{"compound": "Mg2Si", "space_group": "Pnma", "system": "+0.8% uniaxial strain along [001]", "method": "PET-OMat-S (machine-learned potential)", "atomic volume [A^3/atom]": 20, "experimental value": "unstrained Mg2Si (Fm-3m): volume = 21.34 Å³/atom (diffraction)"}
{"compound": "tetragonal InAg2F6", "space_group": "P42/mnm", "method": "DFT (r2SCAN)", "atomic volume [A^3/atom]": 15}
{"compound": "orthorhombic SnCaBa", "space_group": "Pnma", "method": "DFT (r2SCAN)", "atomic volume [A^3/atom]": 38}
{"compound": "trigonal Cd2PbTl3F9", "space_group": "P-3m1", "method": "DFT (r2SCAN)", "atomic volume [A^3/atom]": 19}